Computed values

Experimentally, Sb2Se3 (Pnma) has a bulk modulus of 30 GPa (powder, pressure-volume equation of state). According to r2SCAN+rVV10, rhombohedral Sb2Se3 has a bulk modulus of 36 GPa.

At the r²SCAN level, MgY2Zn4 in C2/m shows a lattice constant a of 10.20 Å, a lattice constant b of 4.469 Å, a lattice constant c of 6.403 Å, a density of 5.524 g/cm³, a mean distance to the nearest neighbour of 2.690 Å and a β of the conventional cell of 107.2 °.

According to GGA-PBEsol, InB4P5 in R3m has a volume of 13.6 Å³ per atom.

According to HSE06, wurtzite BAs(10-11) surface in P63mc (top layer B, then As, from the bulk band edges) has a surface electron affinity of 3.17 eV.